| formula | space group | case | theory | remark | result | experimental value |
|---|---|---|---|---|---|---|
| amorphous HfSiO<sub>4</sub> with a largely disordered TlW metal gate | - | - | r2SCAN | a learned potential made the glass | work function of the parted electrode 3.782 eV; unrelaxed work of separation 0.912 J/m² | - |
| Ba2Ga3Ge5 | P-4m2 | - | r2SCAN | - | electrons per atom (filled shells, Ge 4s) 1.5; band centre from the Fermi level (filled shells, Ge 4s) -8.44 eV; electrons per atom (filled shells, Ge 4p) 2.8; band centre from the Fermi level (filled shells, Ge 4p) -3.52 eV | - |
| Rb<sub>2</sub>KEuCl<sub>6</sub> | R-3m | - | r2SCAN+rVV10 | - | site moments (Eu) 6.10 μB; site moments (Cl) -0.03 μB | - |
| Zn<sub>2</sub>GaSiAs<sub>4</sub> | I-42m | - | r2SCAN | - | permittivity at 633 nm (ε1) 5.8; permittivity at 633 nm (ε2) 1.7 | - |
| CaFeO3 | Imma | - | r2SCAN+U | - | mean Bader charge (Ca) 1.62 e; mean Bader charge (Fe) 1.98 e; mean Bader charge (O) -1.20 e | - |
| Ti<sub>4</sub>VPd | C2/m | - | r2SCAN | - | magnetic moment 0.00 μB/atom | - |
| As<sub>2</sub>Se<sub>2</sub>O<sub>7</sub> | Imm2 | - | the Bethe-Salpeter equation (on r2SCAN's bands) | - | binding energy of the lowest singlet exciton by the Bethe-Salpeter equation 1.144 eV; height of the first bright exciton above the lowest singlet 0.000 meV; separation of the lowest singlet from the first that isn't dark 0.000 meV; total oscillator strength of the first bright exciton 2.75 per nm³; best-polarised oscillator strength of the first bright exciton 8.2 per nm³; height of the lowest singlet exciton above the lowest triplet 784.2 meV | - |
| cubic diamond (carbon) | - | lithium interstitial (Li<sub>i</sub>), in the growth that favours it most | r2SCAN with HSE06 band edges | further charges may be stable | formation energy with Fermi level in mid gap 6.92 eV | - |
| orthorhombic silicon disulfide | - | - | HSE06+D3(BJ) | - | theoretical smallest direct gap 4.265 eV | - |
| InSb2O4Br | P4/mmm | - | r2SCAN | - | electron effective mass 0.26 m_e | - |
| TiWAl<sub>10</sub> | P312 | +0.5% biaxial strain in the (0001) plane | r2SCAN | doubtful | largest spin moment on one atom 0.773 μB; energy relative to the unstrained cell 0.640 meV/atom; mean in-plane stress, positive in tension 1.304 GPa | - |
| Au<sub>5</sub>Al<sub>2</sub> | C2/c | - | r2SCAN | - | volume 17.2 Å³/atom | - |
| FeSn<sub>3</sub>(PO<sub>4</sub>)<sub>6</sub> | R3 | - | r2SCAN+U | - | magnetisation 0.20 T | - |
| Hf<sub>4</sub>NiSn(101) slab | P4/mcc | 8.4 Å film | vdW-DF3-opt2 | doubtful: it includes the strain energy of another functional's geometry | surface energy 1.77 J/m2 | - |
| delafossite LaCuO<sub>2</sub> | - | - | r2SCAN | - | volume 18.1 Å³/atom | volume = 18.10 Å³/atom (diffraction) |
| 1T-titanium diselenide | P-3m1 | - | r2SCAN+D4 | - | density 5.10 g/cm³; energy above competing phases -42 meV/atom; states at Fermi level 0.16 per eV per atom | density = 5.26 g/cm³ (hexagonal) |
| BaLa2Ag2In2 | R-3m | - | r2SCAN | - | quadrupole coupling size (La) 32.3 MHz; highest NQR line (La) 6.92 MHz; field gradient Vzz (Ag) 11.7 ×10²¹ V/m²; field gradient's asymmetry (Ag) 0.00; field gradient Vzz (In) 4.15 ×10²¹ V/m²; field gradient's asymmetry (In) 0.00 | - |
| K<sub>4</sub>La<sub>3</sub>CeS<sub>8</sub> | R-3m | - | r2SCAN+rVV10 | - | field gradient Vzz (La) 5.86 ×10²¹ V/m²; field gradient's asymmetry (La) 0.08; quadrupole coupling size (La) 29.2 MHz; highest NQR line (La) 6.26 MHz | - |
| Sc<sub>4</sub>InAl<sub>3</sub>N<sub>8</sub> | R3m | - | r2SCAN+D3(BJ) | doubtful: it includes the strain energy of another functional's geometry | formation energy -1.61 eV/atom | - |
| AlAsO4 | I41/amd | - | r2SCAN | - | mean electronic relative permittivity 3.472; long-wavelength refractive index (mean over directions) 1.863; birefringence (extraordinary less ordinary index) 0.171 | AlAsO4 (trigonal, P3121): refractive index = 1.596 (at 589.6 nm) |
| In<sub>0.5</sub>Ga<sub>0.5</sub>As/Al<sub>0.5625</sub>Ga<sub>0.4375</sub>P<sub>0.375</sub>Sb<sub>0.625</sub> on a (001) InP substrate | - | - | HSE06+SOC | - | hole barrier from the first layer into the second -0.154 eV; theoretical first layer's gap 0.652 eV; theoretical second layer's gap 1.316 eV | - |
| Ta<sub>2</sub>Fe<sub>3</sub>Pt<sub>4</sub> | C2/m | - | r2SCAN | - | log moment slope with log volume 0.77; hydrostatic bulk modulus 227 GPa | - |
| Pb<sub>5</sub>C<sub>3</sub>Ge<sub>2</sub> | P3m1 | - | PET-MAD-S 1.6 (machine-learned potential) | - | elastic constant C44 23.85 GPa; Poisson's ratio (Hill average) 0.308; longitudinal speed of sound in a polycrystal 3.260 km/s; transverse speed of sound in a polycrystal 1.716 km/s; elastic Debye temperature 198.4 K | - |
| Ti3GeO | Cmcm | - | r2SCAN | - | resistivity at 300 K 48.0 μΩ cm | - |
| (H<sub>3</sub>O)LiSO<sub>4</sub> | Pna2<sub>1</sub> | electron carriers | HSE06+SOC | - | Seebeck coefficient at 300 K (doping 1e+18 per cm³) -425 μV/K; Seebeck coefficient at 300 K (doping 1e+19 per cm³) -233 μV/K; Seebeck coefficient at 300 K (doping 1e+20 per cm³) -78 μV/K | - |
| LiNb<sub>0.5</sub>Ta<sub>0.5</sub>O<sub>3</sub> | R3c | chemically disordered alloy | HSE06 | - | gaps to the conduction edge at other points (near k = (0.23, 0.38, 1)) 5.16 eV; gaps to the conduction edge at other points (zone-boundary point k = (0, 0.5, 1)) 5.17 eV; gaps to the conduction edge at other points (near k = (0, 0.12, 0.01)) 5.17 eV; gaps to the conduction edge at other points (near k = (0.26, 0.27, 0.64)) 5.21 eV; gaps to the conduction edge at other points (near k = (0.23, 0.13, 0.13)) 5.29 eV | - |
| RbMgAsI6 | P312 | interstitial I | r2SCAN+rVV10 with HSE06 band edges | - | transition level above valence band (+1/0) 1.64 eV; transition level below conduction band (+1/0) 1.57 eV; transition level above valence band (0/-1) 1.68 eV; transition level below conduction band (0/-1) 1.54 eV | - |
| Y<sub>2</sub>OS<sub>2</sub> | P2<sub>1</sub>/c | - | r2SCAN | - | rms displacement along one axis at 0 K (Y) 0.038 Å; rms displacement along one axis at 0 K (O) 0.054 Å; rms displacement along one axis at 0 K (S) 0.051 Å | - |
| BaS<sub>3</sub>O<sub>9</sub> | P2<sub>1</sub> | - | r2SCAN | - | bulk over shear modulus 2.25; longitudinal sound speed 3.77 km/s; transverse sound speed 1.99 km/s; mean sound speed 2.22 km/s; Debye temperature 264 K; minimum lattice thermal conductivity 0.68 W/(m K) | - |
| KCuAl<sub>2</sub>Se<sub>4</sub> | I-4 | - | LC-ωPBE | - | volume 24.8 Å³/atom | - |
| Ba3VO5 | I4/mcm | - | HSE06 | - | theoretical least direct gap 2.54 eV | - |
| Mg<sub>4</sub>NiPtIn<sub>2</sub> | P-6m2 | - | r2SCAN | - | formation energy -0.39 eV/atom | - |